With r²SCAN+rVV10, we obtain for KCuS (space group #62) a heat capacity C_v at 50 K of 29.4 J/(mol K), a heat capacity C_v at 100 K of 49.8 J/(mol K), a heat capacity C_v at 200 K of 64.8 J/(mol K), a heat capacity C_v at 298 K of 69.6 J/(mol K), a heat capacity C_v at 600 K of 73.5 J/(mol K) and a heat capacity C_v at 1000 K of 74.4 J/(mol K).
With r2SCAN, we obtain for BaTiGe2O7 (space group #5) a heat capacity C_v at 50 K of 33 J/(mol K), a heat capacity C_v at 100 K of 88 J/(mol K), a heat capacity C_v at 200 K of 164 J/(mol K), a heat capacity C_v at 298 K of 206 J/(mol K), a heat capacity C_v at 600 K of 252 J/(mol K) and a heat capacity C_v at 1000 K of 265 J/(mol K).
Calculations on SrAu2Al2 (space group #129) with r2SCAN yield a heat capacity C_v at 50 K of 51.0 J/(mol K), a heat capacity C_v at 100 K of 85.5 J/(mol K), a heat capacity C_v at 200 K of 111.0 J/(mol K), a heat capacity C_v at 298 K of 118.0 J/(mol K), a heat capacity C_v at 600 K of 123.0 J/(mol K) and a heat capacity C_v at 1000 K of 124.0 J/(mol K).
Calculations on Cs4Ni3F10 (space group #64) with r²SCAN+U yield a heat capacity C_v at 50 K of 124 J/(mol K), a heat capacity C_v at 100 K of 233 J/(mol K), a heat capacity C_v at 200 K of 342 J/(mol K), a heat capacity C_v at 298 K of 381 J/(mol K), a heat capacity C_v at 600 K of 413 J/(mol K) and a heat capacity C_v at 1000 K of 420 J/(mol K).
With r2SCAN, we obtain for SrCu2(BO3)2 (space group I-42m) a heat capacity C_v at 50 K of 40 J/(mol K), a heat capacity C_v at 100 K of 89 J/(mol K), a heat capacity C_v at 200 K of 148 J/(mol K), a heat capacity C_v at 298 K of 184 J/(mol K), a heat capacity C_v at 600 K of 236 J/(mol K) and a heat capacity C_v at 1000 K of 258 J/(mol K).
With r²SCAN+rVV10, we obtain for ZrRuI6 (space group #157) a heat capacity C_v at 50 K of 104.0 J/(mol K), a heat capacity C_v at 100 K of 159.2 J/(mol K), a heat capacity C_v at 200 K of 187.2 J/(mol K), a heat capacity C_v at 298 K of 193.6 J/(mol K), a heat capacity C_v at 600 K of 198.4 J/(mol K) and a heat capacity C_v at 1000 K of 199.2 J/(mol K).
With r2SCAN, we obtain for Ca2PtO4 (space group Pbam) a heat capacity C_v at 50 K of 16.1 J/(mol K), a heat capacity C_v at 100 K of 49.7 J/(mol K), a heat capacity C_v at 200 K of 106.4 J/(mol K), a heat capacity C_v at 298 K of 135.8 J/(mol K), a heat capacity C_v at 600 K of 163.1 J/(mol K) and a heat capacity C_v at 1000 K of 170.1 J/(mol K).
Calculations on Ta3SiC (space group Cmcm) with r2SCAN yield a heat capacity C_v at 50 K of 24.5 J/(mol K), a heat capacity C_v at 100 K of 57.5 J/(mol K), a heat capacity C_v at 200 K of 88.5 J/(mol K), a heat capacity C_v at 298 K of 103.0 J/(mol K), a heat capacity C_v at 600 K of 118.0 J/(mol K) and a heat capacity C_v at 1000 K of 122.0 J/(mol K).
With r²SCAN+rVV10, we obtain for CaBiSe2F (space group P4/nmm) a heat capacity C_v at 50 K of 47.0 J/(mol K), a heat capacity C_v at 100 K of 86.0 J/(mol K), a heat capacity C_v at 200 K of 111.5 J/(mol K), a heat capacity C_v at 298 K of 118.5 J/(mol K), a heat capacity C_v at 600 K of 123.0 J/(mol K) and a heat capacity C_v at 1000 K of 124.0 J/(mol K).
Calculations on Ca2Mg2GeSi (space group #99) with r2SCAN yield a heat capacity C_v at 50 K of 31.8 J/(mol K), a heat capacity C_v at 100 K of 85.8 J/(mol K), a heat capacity C_v at 200 K of 127.2 J/(mol K), a heat capacity C_v at 298 K of 138.6 J/(mol K), a heat capacity C_v at 600 K of 147.0 J/(mol K) and a heat capacity C_v at 1000 K of 148.8 J/(mol K).
With r²SCAN+U, we obtain for PbMn(SO4)2 (space group P43212) a heat capacity C_v at 50 K of 58 J/(mol K), a heat capacity C_v at 100 K of 110 J/(mol K), a heat capacity C_v at 200 K of 166 J/(mol K), a heat capacity C_v at 298 K of 202 J/(mol K), a heat capacity C_v at 600 K of 259 J/(mol K) and a heat capacity C_v at 1000 K of 282 J/(mol K).
With r2SCAN, we obtain for Y2Cu2In (space group #127) a heat capacity C_v at 50 K of 53.5 J/(mol K), a heat capacity C_v at 100 K of 96.5 J/(mol K), a heat capacity C_v at 200 K of 116.5 J/(mol K), a heat capacity C_v at 298 K of 121.0 J/(mol K), a heat capacity C_v at 600 K of 124.0 J/(mol K) and a heat capacity C_v at 1000 K of 124.5 J/(mol K).
With r²SCAN+rVV10, we obtain for Ba3PtS2 (space group Immm) a heat capacity C_v at 50 K of 75.6 J/(mol K), a heat capacity C_v at 100 K of 118.8 J/(mol K), a heat capacity C_v at 200 K of 140.4 J/(mol K), a heat capacity C_v at 298 K of 145.2 J/(mol K), a heat capacity C_v at 600 K of 148.8 J/(mol K) and a heat capacity C_v at 1000 K of 149.4 J/(mol K).
Calculations on tin(IV) sulfide (SnS2) (space group #166) with r²SCAN+rVV10 yield a heat capacity C_v at 50 K of 15.9 J/(mol K), a heat capacity C_v at 100 K of 37.8 J/(mol K), a heat capacity C_v at 200 K of 60.6 J/(mol K), a heat capacity C_v at 298 K of 67.8 J/(mol K), a heat capacity C_v at 600 K of 72.9 J/(mol K) and a heat capacity C_v at 1000 K of 74.1 J/(mol K). As measured, SnS2 (P-3m1) has a heat capacity of 70.1 J/(mol K) (298.15 K).
Calculations on Hf2TiS6 (space group #12) with r²SCAN+rVV10 yield a heat capacity C_v at 50 K of 46.8 J/(mol K), a heat capacity C_v at 100 K of 108.9 J/(mol K), a heat capacity C_v at 200 K of 179.1 J/(mol K), a heat capacity C_v at 298 K of 201.6 J/(mol K), a heat capacity C_v at 600 K of 218.7 J/(mol K) and a heat capacity C_v at 1000 K of 222.3 J/(mol K).
With r2SCAN, we obtain for Dy3WO6(BO3) (space group #173) a heat capacity C_v at 50 K of 46 J/(mol K), a heat capacity C_v at 100 K of 112 J/(mol K), a heat capacity C_v at 200 K of 200 J/(mol K), a heat capacity C_v at 298 K of 252 J/(mol K), a heat capacity C_v at 600 K of 314 J/(mol K) and a heat capacity C_v at 1000 K of 335 J/(mol K).
With r2SCAN, we obtain for Ag2PdF5 (space group #15) a heat capacity C_v at 50 K of 60.8 J/(mol K), a heat capacity C_v at 100 K of 112.0 J/(mol K), a heat capacity C_v at 200 K of 159.2 J/(mol K), a heat capacity C_v at 298 K of 177.6 J/(mol K), a heat capacity C_v at 600 K of 193.6 J/(mol K) and a heat capacity C_v at 1000 K of 197.6 J/(mol K).
With r2SCAN, we obtain for dicalcium ruthenate (Ca2RuO4) (space group #61) a heat capacity C_v at 50 K of 16.1 J/(mol K), a heat capacity C_v at 100 K of 53.9 J/(mol K), a heat capacity C_v at 200 K of 111.3 J/(mol K), a heat capacity C_v at 298 K of 138.6 J/(mol K), a heat capacity C_v at 600 K of 163.8 J/(mol K) and a heat capacity C_v at 1000 K of 170.8 J/(mol K).
Calculations on alpha-thorium dicarbide (ThC2) with r2SCAN yield a heat capacity C_v at 50 K of 14.7 J/(mol K), a heat capacity C_v at 100 K of 27.3 J/(mol K), a heat capacity C_v at 200 K of 46.2 J/(mol K), a heat capacity C_v at 298 K of 55.8 J/(mol K), a heat capacity C_v at 600 K of 66.6 J/(mol K) and a heat capacity C_v at 1000 K of 71.1 J/(mol K). Experimentally, it has a heat capacity of 56.7 J/(mol K) (α, monoclinic).
With r²SCAN+U, we obtain for ZnNiAl4O8 (space group #160) a heat capacity C_v at 50 K of 14 J/(mol K), a heat capacity C_v at 100 K of 60 J/(mol K), a heat capacity C_v at 200 K of 167 J/(mol K), a heat capacity C_v at 298 K of 237 J/(mol K), a heat capacity C_v at 600 K of 314 J/(mol K) and a heat capacity C_v at 1000 K of 336 J/(mol K).
With r2SCAN, we obtain for Ca2RhZrO6 (space group #14) a heat capacity C_v at 50 K of 22 J/(mol K), a heat capacity C_v at 100 K of 80 J/(mol K), a heat capacity C_v at 200 K of 161 J/(mol K), a heat capacity C_v at 298 K of 199 J/(mol K), a heat capacity C_v at 600 K of 234 J/(mol K) and a heat capacity C_v at 1000 K of 244 J/(mol K).
With r2SCAN, we obtain for LiSiB6 (space group #64) a heat capacity C_v at 50 K of 3.2 J/(mol K), a heat capacity C_v at 100 K of 17.6 J/(mol K), a heat capacity C_v at 200 K of 63.2 J/(mol K), a heat capacity C_v at 298 K of 104.8 J/(mol K), a heat capacity C_v at 600 K of 164.8 J/(mol K) and a heat capacity C_v at 1000 K of 185.6 J/(mol K).
With r2SCAN, we obtain for orthorhombic palladium monogermanide (PdGe) a heat capacity C_v at 50 K of 16.4 J/(mol K), a heat capacity C_v at 100 K of 34.6 J/(mol K), a heat capacity C_v at 200 K of 45.2 J/(mol K), a heat capacity C_v at 298 K of 47.6 J/(mol K), a heat capacity C_v at 600 K of 49.4 J/(mol K) and a heat capacity C_v at 1000 K of 49.6 J/(mol K).
Calculations on Ba4CoNbO8 (space group #65) with r²SCAN+U yield a heat capacity C_v at 50 K of 69 J/(mol K), a heat capacity C_v at 100 K of 157 J/(mol K), a heat capacity C_v at 200 K of 253 J/(mol K), a heat capacity C_v at 298 K of 295 J/(mol K), a heat capacity C_v at 600 K of 333 J/(mol K) and a heat capacity C_v at 1000 K of 343 J/(mol K).
Calculations on low-temperature monoclinic bismuth(III) phosphate (BiPO4) with r2SCAN yield a heat capacity C_v at 50 K of 24.0 J/(mol K), a heat capacity C_v at 100 K of 50.4 J/(mol K), a heat capacity C_v at 200 K of 82.8 J/(mol K), a heat capacity C_v at 298 K of 102.6 J/(mol K), a heat capacity C_v at 600 K of 131.4 J/(mol K) and a heat capacity C_v at 1000 K of 142.2 J/(mol K).
Calculations on 8H-barium manganite (BaMnO3) (space group #194) with r²SCAN+U yield a heat capacity C_v at 50 K of 18.0 J/(mol K), a heat capacity C_v at 100 K of 41.5 J/(mol K), a heat capacity C_v at 200 K of 78.0 J/(mol K), a heat capacity C_v at 298 K of 97.5 J/(mol K), a heat capacity C_v at 600 K of 116.5 J/(mol K) and a heat capacity C_v at 1000 K of 121.5 J/(mol K).
With r2SCAN, we obtain for lead(IV) sulfide (PbS2) (space group #140) a heat capacity C_v at 50 K of 33.0 J/(mol K), a heat capacity C_v at 100 K of 52.8 J/(mol K), a heat capacity C_v at 200 K of 65.4 J/(mol K), a heat capacity C_v at 298 K of 69.9 J/(mol K), a heat capacity C_v at 600 K of 73.5 J/(mol K) and a heat capacity C_v at 1000 K of 74.4 J/(mol K).
Calculations on NiGa2Cl8 (space group #15) with r²SCAN+U+rVV10 yield a heat capacity C_v at 50 K of 88 J/(mol K), a heat capacity C_v at 100 K of 164 J/(mol K), a heat capacity C_v at 200 K of 230 J/(mol K), a heat capacity C_v at 298 K of 252 J/(mol K), a heat capacity C_v at 600 K of 268 J/(mol K) and a heat capacity C_v at 1000 K of 272 J/(mol K).
Calculations on CeTi2O6 (space group #15) with r2SCAN yield a heat capacity C_v at 50 K of 23.4 J/(mol K), a heat capacity C_v at 100 K of 66.6 J/(mol K), a heat capacity C_v at 200 K of 135.0 J/(mol K), a heat capacity C_v at 298 K of 171.9 J/(mol K), a heat capacity C_v at 600 K of 208.8 J/(mol K) and a heat capacity C_v at 1000 K of 218.7 J/(mol K). Experiment gives CeTi2O6 (C2/m) a heat capacity of 173 J/(mol K) (298.15 K, adiabatic calorimetry).
Calculations on Mg3PdO2(BO3)2 (space group #12) with r2SCAN yield a heat capacity C_v at 50 K of 13 J/(mol K), a heat capacity C_v at 100 K of 62 J/(mol K), a heat capacity C_v at 200 K of 162 J/(mol K), a heat capacity C_v at 298 K of 224 J/(mol K), a heat capacity C_v at 600 K of 301 J/(mol K) and a heat capacity C_v at 1000 K of 329 J/(mol K).
Calculations on CaAl6(SO4)4(OH)12 (space group R-3m) with r²SCAN+rVV10 yield a heat capacity C_v at 50 K of 61 J/(mol K), a heat capacity C_v at 100 K of 209 J/(mol K), a heat capacity C_v at 200 K of 495 J/(mol K), a heat capacity C_v at 298 K of 688 J/(mol K), a heat capacity C_v at 600 K of 984 J/(mol K) and a heat capacity C_v at 1000 K of 1107 J/(mol K).
With r2SCAN, we obtain for rhodium trifluoride (RhF3) (space group #167) a heat capacity C_v at 50 K of 10.4 J/(mol K), a heat capacity C_v at 100 K of 32.0 J/(mol K), a heat capacity C_v at 200 K of 62.8 J/(mol K), a heat capacity C_v at 298 K of 78.4 J/(mol K), a heat capacity C_v at 600 K of 93.6 J/(mol K) and a heat capacity C_v at 1000 K of 97.6 J/(mol K).